Computed values

| Crystal | Symmetry | Method | Remark | Volume per atom [Å³/atom] | experimental value |
|---|---|---|---|---|---|
| tetragonal PdCu4 | P4_2/m | MEAM (force field) | - | 12.0 | volume 12.44 Å³/atom (diffraction) |
| Au3Co2NiO6 | C2/m | r2SCAN+rVV10 | not the ground state | 11.0 | - |
| cubic Sm2Mn2O7 | Fd-3m | r2SCAN+U | - | 11.6 | - |
| monoclinic K2Li2ZrS4 | C2/m | r²SCAN | - | 21.6 | - |
| trigonal CoAg3C6P6 | P-31m | r²SCAN | - | 22.4 | - |
| tetragonal Nb2Co2InBi | I-42d | r²SCAN | - | 17.9 | - |
| tetragonal SnGe3Si6 | I-4m2 | GFN1-xTB (tight binding) | - | 23.5 | - |
| rhombohedral Na4Y3USe8 | R-3m | r2SCAN+rVV10 | - | 25.6 | - |